Calculated properties

According to r2SCAN+U and HSE06, monoclinic CeNbO4 has a highest polar longitudinal frequency of 843 cm-1. According to DFT (r2SCAN), Zr3Rh4 [R-3] (remark: without LO-TO splitting) has a highest zone-center phonon frequency of 225 cm-1. According to DFT-PBEsol, CaLaCu2Ge4 [Amm2] has a formation energy of -0.56 eV/atom. At the r2SCAN+rVV10 level, Rb2CdBr3Cl [Immm] shows a distance to the next valence band of 0.01 eV. According to r2SCAN+rVV10, SnSbSe4 [P2/m] has an exfoliation energy of 17.5 meV/Å², an exfoliation energy of 74 meV/atom, an exfoliation energy from a better stacking of 18.9 meV/Å², a layer states at Fermi level of 0.34 per eV per atom and a layer work function of 5.39 eV. According to DFT (r2SCAN), V4AlSn [Cmmm] has a plasma frequency of 2.09 eV, a rms Fermi velocity of 1.72 ×10⁵ m/s, a resistivity times mean free path of 20.8 ×10⁻¹⁶ Ω m², a lowest plasma frequency of 0.69 eV, a highest plasma frequency of 2.60 eV and a resistivity times mean free path along best axis of 14.1 ×10⁻¹⁶ Ω m². According to DFT (r2SCAN), NbRhIn [Immm] has a states at the Fermi level per eV per atom of its element (Nb 4d) of 0.71, a states at the Fermi level per eV per atom of its element (Rh 4d) of 0.26, a states at the Fermi level per eV per atom of its element (In 5s) of 0.014 and a states at the Fermi level per eV per atom of its element (In 5p) of 0.14. According to r2SCAN shifted to the HSE06 gap, normal spinel Mg2TiO4 [Fd-3m] has a refractive index at long wavelengths of 1.88, an electronic permittivity of 3.54, a refractive index at 589 nm of 1.91, a Abbe number of 40, an onset of direct absorption at 1 per μm of 6.36 eV and a calculated onset above band gap of 0.06 eV. In experiments on it, the refractive index is 1.959 (cubic, at 589 nm). According to DFT (r2SCAN), Mg5Sb4 [Cmce] has a mean Bader basin volume (Mg) of 7.5 Å³ and a mean Bader basin volume (Sb) of 46.5 Å³. At the DFT (r2SCAN) level, PrCoGa [Pnma] shows a quadrupole coupling size (Ga) of 17.5 MHz and a highest NQR line (Ga) of 9.63 MHz. According to HISS, TaRuPd4 [F-43m] has a volume of 15.6 Å³/atom. According to r2SCAN+rVV10, brucite Mg(OH)2 [P-3m1] has a gap slope with pressure of 116 meV/GPa, a calculated gap slope with log volume of -6.30 eV, a calculated least direct gap slope with log volume of -6.30 eV and a hydrostatic bulk modulus of 54.5 GPa. When Mg(OH)2 (P-3m1) is measured, the bulk modulus is 39.6 GPa (brucite (CdI2-type, trigonal), 300 K, synchrotron powder X-ray diffraction under pressure). According to DFT (r2SCAN), RbTlPtF6 [P312] has a distance to the next valence band of 0.36 eV. According to r2SCAN + spin-orbit coupling, n-type carriers in Cu2Ga2TeS3 [C2] has a highest power factor over relaxation time (300 K) of 1.5 ×10¹⁰ W/(m K² s), a highest power factor over relaxation time (600 K) of 5.3 ×10¹⁰ W/(m K² s) and a highest power factor over relaxation time (900 K) of 15 ×10¹⁰ W/(m K² s). According to DFT (r2SCAN), Gd2TiO5 [Pnma] has a calculated least direct gap of 3.90 eV. According to HSE12+SOC, MgSrRh4 [F-43m] has a density of states within about 0.2 eV of the Fermi level of 0.626 states/eV per atom. According to DFT (r2SCAN), BaV2TeO8 [P2_1/c] has an energy above hull of 3 meV/atom, a cohesive energy of 5.43 eV/atom, a density of 4.55 g/cm³ and a formation energy with spin-orbit coupling of -2.397 eV/atom. According to hybrid DFT (HSE06), NbSn2 [Fddd] (constrained to the WSn2 lattice) has a calculated band gap of 0.00 eV. Experiment gives unstrained NbSn2 (Fddd) a band gap of 0 eV (a metal, no gap). At the DFT (r2SCAN) level, BaAg8In4 [I4/mmm] shows a mean Bader basin volume (Ba) of 26.2 Å³, a mean Bader basin volume (Ag) of 21.3 Å³ and a mean Bader basin volume (In) of 20.6 Å³. At the hybrid DFT (HSE06) level, a (1 0 0)-oriented surface of Cu8Al3 [C2/m] (4.0 Å thick film) (remark: doubtful) shows a density of states within about 0.2 eV of the Fermi level of 0.319 states/eV per atom. At the DFT (r2SCAN) level, CaGaTeO5 [C2/c] shows a states at the Fermi level per eV per atom of its element (Ca 3d) of 0.013, a states at the Fermi level per eV per atom of its element (Ga 4s) of 0.006, a states at the Fermi level per eV per atom of its element (Ga 4p) of 0.026, a states at the Fermi level per eV per atom of its element (Te 5s) of 0.25, a states at the Fermi level per eV per atom of its element (Te 5p) of 0.031 and a states at the Fermi level per eV per atom of its element (O 2p) of 0.094. At the r2SCAN+U level, ZnCoF6 [P-31c] shows a quadrupole coupling size (Co) of 143 MHz, a highest NQR line (Co) of 30.6 MHz, a field gradient Vzz (F) of 20.0 ×10²¹ V/m² and a field gradient's asymmetry (F) of 0.13. According to r2SCAN and r2SCAN+rVV10, Ba2GeTe2F2 [P-4m2] (remark: signs depend on the cell's orientation) has an electrons' part of the Pockels coefficient (r13) of 0.05 pm/V and an electrons' part of the Pockels coefficient (r51) of 0.07 pm/V. At the DFT (r2SCAN) level, Y6CmO12 [R-3] shows an electron mass (in the ab plane) of 2.7 m_e and an electron mass (along c) of 4.0 m_e. According to DFT (r2SCAN), SmCo9Si2 [I4_1/amd] (remark: 4f levels left out) has a calculated band gap of 0.00 eV. According to HSEsol, Ag2WO4 [Pnn2] has a calculated band gap of 3.31 eV. Experiment gives it an optical gap of 3.22 eV (at an unstated temperature, on a commercial sample). At the SevenNet-0+D3(BJ) (machine-learned potential) level, Bi2Sb2S2Te3Se [Cm] shows a formation energy of -0.28 eV/atom. At the DFT (r2SCAN) level, ScHfZr4 [Immm] shows an interband ε2 (0.5 eV) of 89, an interband ε2 (0.75 eV) of 57, an interband ε2 (1 eV) of 40, an interband ε2 (1.25 eV) of 27, an interband ε2 (1.5 eV) of 26 and an interband ε2 (2 eV) of 22. According to r2SCAN+rVV10, a-Si–Al–O–N (39.6 at.% Si, 3 at.% Al, 5.2 at.% O and 52.3 at.% N) (remark: a learned potential made the glass; this method failed its lab check; its conductivities tend to be low) has a Allen-Feldman thermal conductivity (600 K) of 1.88 W/(m K). At the r2SCAN + spin-orbit coupling level, K3YIn2O6 [C2/m] shows a r2SCAN gap with the coupling of 3.21 eV. At the r2SCAN+rVV10 level, Rb5CuAs2 [P6_3/mmc] shows a mean Bader charge (Rb) of 0.70 e, a mean Bader charge (Cu) of -0.28 e and a mean Bader charge (As) of -1.60 e. According to r2SCAN+U+rVV10, V3(PO4)4 [C2/c] has an energy above hull of 123 meV/atom and a density of 2.81 g/cm³.